Calculated properties

formula; space group; system; experiment; theory; remark; result
La4Ir4NiPd; C2/m, #12; -; -; r2SCAN meta-GGA; -; "average nearest-neighbor distance around Ni (CN = 4) 2.537 Å; average nearest-neighbor distance around Pd (CN = 4) 2.729 Å"
MnP4O11; P21/c; -; -; r2SCAN+U; -; saturation magnetic polarisation J_s 0.27 T
FeGa2SnO6; P1, #1; -; -; r2SCAN+U; -; θ_CW 0.64 K
Rb2NaBi; P6_3/mmc, #194; -; -; HSE06 hybrid DFT; without spin-orbit coupling; calculated energy gap 0.37 eV
amorphous Ti26.7Zr6.7O66.7; -; -; -; r2SCAN+rVV10; "a learned potential made the glass; this method failed its lab check; its conductivities tend to be low"; Allen-Feldman thermal conductivity at 600 K 1.38 W/m-K
(100)-oriented ErNi4Au surface; F-43m, #216; outermost layer half a layer of Au, subsurface 2 Ni; -; r2SCAN meta-GGA; -; mean of the two principal surface stresses (tension positive) 1.3 N/m
Ra2Pt; P-3m1, #164; -; -; r2SCAN+rVV10; -; E_f -0.59 eV atom⁻¹
Cu3Mg2SbO6; R-3c, #167; -; -; r2SCAN + SOC; -; r²SCAN bandgap including SOC 1.43 eV
Ba6ZrO8; Fm-3m, #225; -; -; r2SCAN meta-GGA; no self-trapped carrier was found; electron self-trapping energy 0.00 eV
HfB4O8; Pnma, #62; -; -; HSE06 hybrid DFT; -; atomic volume 8.2 A^3/atom
Bi2MgHfO6; R3; -; -; r2SCAN meta-GGA; without LO-TO splitting; highest-frequency Γ mode without LO–TO splitting 696 cm⁻¹
Sr3In4Pb; Cmcm, #63; -; -; r2SCAN + SOC; The undoped crystal's own electrons and holes change the coefficient by 10 μV/K or more up to 10²⁰ per cm³ at 300 K, up to 10²¹ at 600 K and up to 10²¹ at 900 K, and the second set's often at heavier doping and lower temperature too. Those values hang on the overlap, and on giving electrons and holes the same relaxation time. r2SCAN can close a real gap. HSE06 gives these bands no gap; "a-axis Seebeck coefficient α_a (undoped, T = 300 K) 9 μV/K; a-axis Seebeck coefficient α_a (undoped, T = 600 K) 14 μV/K; a-axis Seebeck coefficient α_a (undoped, T = 900 K) 14 μV/K; Seebeck tensor component S_bb at 300 K without doping 2 μV/K; Seebeck tensor component S_bb at 600 K without doping 2 μV/K; Seebeck tensor component S_bb at 900 K without doping 1 μV/K"
(01-12)-oriented Co4Al2O9 surface; P-3c1, #165; without spin polarization; -; r2SCAN meta-GGA; -; surface ionization potential (IP) 5.75 eV
Ca4Fe4P4CN3; I4mm, #107; -; -; DFT (PBEsol); -; "DOS within ~0.4 eV of E_F 0.438 states/eV per atom; G_Hill 82.47 GPa; Young's modulus (Voigt–Reuss–Hill average) 206.9 GPa; C11 266.9 GPa; C12 64.34 GPa; C13 82.01 GPa"
SrNiPdAs2; I4/mmm, #139; -; -; r2SCAN meta-GGA; -; bulk modulus B 100 GPa
Cu2MgSiTe3S; Cm, #8; 300 K; -; r2SCAN+rVV10; -; "median free path of the heat carriers 110 nm; thermal-conductivity-weighted median phonon group velocity 2.0 km/s; median lifetime of the phonons responsible for heat conduction 48 ps"
Ir(111)/BiOCl(001); -; -; -; r2SCAN+rVV10; this method failed a lab check: a work of adhesion's change between two substrates; "interface separation energy 0.44 J/m2; work of adhesion (lesser of the work of separation and twice the metal surface energy) 0.44 J/m2; wetting angle 148 deg"
ScMoN2; R-3m, #166; -; -; r2SCAN meta-GGA; -; E_f -1.30 eV atom⁻¹
iridium trifluoride; R-3c, #167; substitutional vanadium on the iridium site; -; r2SCAN with HSE06 band edges; further charges may be stable; "zero-phonon line for hole capture in charge state -1 2.47 eV; lattice reorganization energy λ (h⁺ capture, initial q = -1) 0.14 eV; peak emission energy E_em for hole capture at charge -1 (if radiative) 2.33 eV; PL FWHM (300 K, hole capture, initial charge -1) 0.20 eV"
Sn2(SO4)3; P-1, #2; substitutional carbon on the oxygen site, Wyckoff 2i, at 0.31 0.77 0.03 in direct coordinates; -; HSE06 hybrid DFT; -; "(2-/0) level relative to the valence band maximum 2.50 eV; (2-/0) level's depth below the conduction band minimum 2.12 eV"
Na2AuCoO4; Pm, #6; -; -; DFT (PBEsol); -; atomic volume 14.0 A^3/atom
LaNbSi; P4/nmm, #129; -; -; r2SCAN, from the optical spectrum; -; ω_p,intra 2.90 eV
MgCd2O3; P-3m1, #164; (0001) plane strained biaxially by +1.5%; -; HSE06 hybrid DFT; -; calculated smallest direct gap 2.032 eV
zirconium orthosilicate; I4_1/amd, #141; -; band gap 7.1 eV (estimate from synchrotron-excited luminescence spectra); B1WC; -; "calculated largest spacing between adjacent energy levels near the Fermi level 6.233 eV; calculated energy separation between the highest filled and lowest empty states 6.233 eV"